Calculated properties

compound & space group & system & measured & method & remark & result \\
\hline
AlNbP$_{2}$O$_{12}$S & Cc, monoclinic & - & - & r2SCAN & - & c-axis hole mass m$_{h}$,c 2.4 m_0; b-axis hole effective mass 3.1 m_0 \\
Fe2F7 & Imma & - & - & r2SCAN+U & - & B$_{0}$ 30 GPa \\
hexagonal GaPtMn & - & - & a = 4.334, c = 5.583 Å (single crystal, 300 K, single-crystal X-ray diffraction) & SCAN & - & cell length a 4.297 Å; cell parameter along the c axis 5.544 Å \\
Sc2ZrC2 & R-3m & - & - & r2SCAN & - & bare Drude plasma energy 3.35 eV; lowest unscreened intraband plasma energy over electric-field directions 1.27 eV; lowest plasmon excitation energy 8.55 eV; solar absorptance α$_{s}$ (opaque) 57 %; daylight transmission at 10 nm thickness 41 %; spectral width of the indefinite-permittivity range 0.26 eV \\
Ti3S2O4 & C2/m & - & - & HSE06+D3(BJ) & - & reciprocal of the direction-averaged inverse hole effective mass 0.535 m_0 \\
HoVO4 & I41/a & - & - & r2SCAN & - & hole eff. mass (ab plane) 2.2 m_0; c-axis hole mass m$_{h}$,c 10 m_0 \\
MoHoB$_{4}$ & Pbam, orthorhombic & - & - & r2SCAN & - & B$_{0}$ 225 GPa \\
half-Heusler PtDySb & - & substitutional tin impurity at the antimony site ($\mathrm{Sn_{Sb}}$), growth conditions most conducive to defect formation & - & r2SCAN with HSE06 band edges & - & defect formation energy at mid-gap -0.44 eV \\
C$_{3}$H$_{7}$N$_{2}$O$_{4}$PS & P2$_{1}$/c, monoclinic & - & - & r2SCAN+rVV10 & - & 2p-projected electron count per O site in the occupied bands 5.0; O 2p-band center vs. VBM (occupied states) -3.79 eV; 2p-projected electron count per N site in the occupied bands 3.8; N 2p-band center vs. VBM (occupied states) -6.17 eV; 3p-projected electron count per S site in the occupied bands 3.8; S 3p-band center vs. VBM (occupied states) -3.75 eV \\
TiBa$_{4}$O$_{6}$ & I4/mmm, tetragonal & - & - & r2SCAN & - & shear modulus 49 GPa; E-modulus 126 GPa \\
ThNBr (thorium nitride bromide) & P4/nmm, tetragonal & nitrogen antisite on the bromine site ($\mathrm{N_{Br}}$) & - & r2SCAN+rVV10 with HSE06 band edges & further charges may be stable & ZPL (h⁺ capture at q = -2) 2.08 eV; lattice relaxation energy for hole capture by the -2 charge state 0.87 eV; average phonon energy for hole capture in charge state -2 44 meV; lower bound on the HR factor for hole capture at charge -2 19.6; classical barrier ΔE$_{b}$ for non-radiative hole capture in the -2 charge state 0.42 eV; PL peak position for radiative hole capture by the -2 charge state 1.21 eV \\
Mo$_{3}$Si(100) (Pm-3n)/AlF$_{3}$(01-12) (R-3c) & - & - & - & r2SCAN+rVV10 & this method failed a lab check: work of separation & ideal work of separation (W$_{sep}$) 0.66 J/m^2 \\
La$_{5}$SiTe$_{4}$ & I4/m, tetragonal & - & - & r2SCAN+rVV10 & - & ΔE$_{f}$ -1.69 eV/atom \\
LaNbGe & P4/nmm & - & - & r2SCAN & - & bare Drude plasma energy 3.38 eV; lowest unscreened intraband plasma energy over electric-field directions 1.74 eV; lowest plasmon excitation energy 14.82 eV; solar absorptance α$_{s}$ (opaque) 49 %; daylight transmission at 10 nm thickness 20 %; spectral width of the indefinite-permittivity range 0.00 eV \\
PuSi (plutonium monosilicide) & Pnma, orthorhombic & - & - & r2SCAN & - & magnitude of the Pu spin magnetic moment with spin-orbit coupling 4.86 μB; total spin moment M$_{spin}$ with spin–orbit coupling (SOC) 5.68 μB per formula unit \\
YScO3 & Ibca & Zr on Sc's site, site 8c at 0.46 0 0.25 & - & DD-RSH-CAM & - & ZPL (h⁺ capture at q = 0) 5.93 eV; lattice relaxation energy for hole capture by the 0 charge state 1.49 eV; average phonon energy for hole capture in charge state 0 57 meV; lower bound on the HR factor for hole capture at charge 0 26.1; classical barrier ΔE$_{b}$ for non-radiative hole capture in the 0 charge state 3.31 eV; PL peak position for radiative hole capture by the 0 charge state 4.44 eV \\